Os2Si3 (Pbcn), Sb on Si's site, site 8d at 0.13 0.4 0.4 by DFT-HSE06 => (0/+) CTL above the VBM 1.42 eV, (0/+) CTL below the CBM 0.00 eV
monoclinic Li2PuF8 (C2/m) by DFT-r2SCAN => effective DOS N_v (T = 300 K) 2.5e+20 cm⁻³, VB1–VB2 splitting in the spin channel of the VBM 0.08 eV, ΔE to VB top of opposite spin 0.60 eV
orthorhombic diantimony triselenide by TASK => calculated band gap 1.6 eV [experimental value: band gap = 1.29 eV (orthorhombic, (Sb4Se6)n ribbons along c, single crystal, 300 K, optical absorption)]
EuCu3Fe4O12 (Im-3) by r2SCAN+U => average QTAIM atomic volume of Eu 13.9 Å^3, average QTAIM atomic volume of Cu 9.1 Å^3, average QTAIM atomic volume of Fe 7.3 Å^3, average QTAIM atomic volume of O 11.0 Å^3
K2S3 (Cmc21), (110) surface, ending in K over S and S by r2SCAN+rVV10 => γ_surf 0.3 J m-2
rhombohedral Mg2PdCu2 (R-3m) by DFT-r2SCAN => enthalpy of formation -0.3 eV/atom
Hf5Mn4In (P4/mmm) by DFT-r2SCAN => bulk modulus 118 GPa
tetragonal Rb2PtF4 (P4/mmm) by DFT-r2SCAN => E(VB) − E(VB−1) 0.38 eV